DFT results

Formula & Symmetry & Theory & Remark & Bulk/shear modulus ratio & Longitudinal acoustic velocity [km/s] & Sound velocity vT (shear mode) [km/s] & Average acoustic velocity [km/s] & Debye characteristic temperature [K] & κL,min [W m-1 K-1] & measured \\
\hline
ordered Mg0.5Cd0.5S & P3m1, no. 156 & DFT-r2SCAN & - & 3.22 & 4.94 & 2.31 & 2.61 & 269 & 0.64 & - \\
NbAs (niobium arsenide) & Cmcm, no. 63 & DFT-r2SCAN & metallic, and in good metals electrons carry most of the heat & 1.72 & 6.05 & 3.46 & 3.85 & 444 & 1.1 & NbAs (Weyl semimetal phase, I41md): Debye temperature = 450 K (single crystal, calorimetric, thermal relaxation calorimetry) \\
Cr3FePd12 & P4/mmm & DFT-r2SCAN & metallic, and in good metals electrons carry most of the heat & 2.81 & 4.89 & 2.41 & 2.70 & 329 & 0.90 & - \\
CH3NdO7S & P43, no. 78 & r2SCAN+rVV10 & - & 1.71 & 4.72 & 2.70 & 3.00 & 408 & 1.2 & - \\
SbSe & P-3m1, no. 164 & r2SCAN+rVV10 & metallic, and in good metals electrons carry most of the heat & 1.65 & 3.23 & 1.87 & 2.07 & 203 & 0.42 & - \\
Ca2Mg & P4/mmm & DFT-r2SCAN & metallic, and in good metals electrons carry most of the heat & 1.61 & 5.03 & 2.93 & 3.25 & 295 & 0.56 & - \\
SrCa2Pd & Cmcm & DFT-r2SCAN & metallic, and in good metals electrons carry most of the heat & 1.97 & 3.43 & 1.89 & 2.11 & 193 & 0.38 & - \\
intermetallic Sc6IrIn5 & Immm, no. 71 & DFT-r2SCAN & metallic, and in good metals electrons carry most of the heat & 2.11 & 4.34 & 2.34 & 2.61 & 281 & 0.65 & - \\
cubic double perovskite IrYBa2O6 & - & DFT-r2SCAN & - & 1.97 & 5.87 & 3.23 & 3.60 & 439 & 1.1 & - \\
C7H6CuN4 & Cmcm, no. 63 & r2SCAN+rVV10 & - & 2.82 & 4.60 & 2.26 & 2.54 & 344 & 1.1 & - \\
intermetallic TaFeRuZn & F-43m, no. 216 & DFT-r2SCAN & metallic, and in good metals electrons carry most of the heat & 2.41 & 5.02 & 2.59 & 2.90 & 358 & 0.98 & - \\
Ni3Pt2 & I4/mmm & DFT-r2SCAN & metallic, and in good metals electrons carry most of the heat & 2.52 & 4.86 & 2.48 & 2.78 & 355 & 1.0 & - \\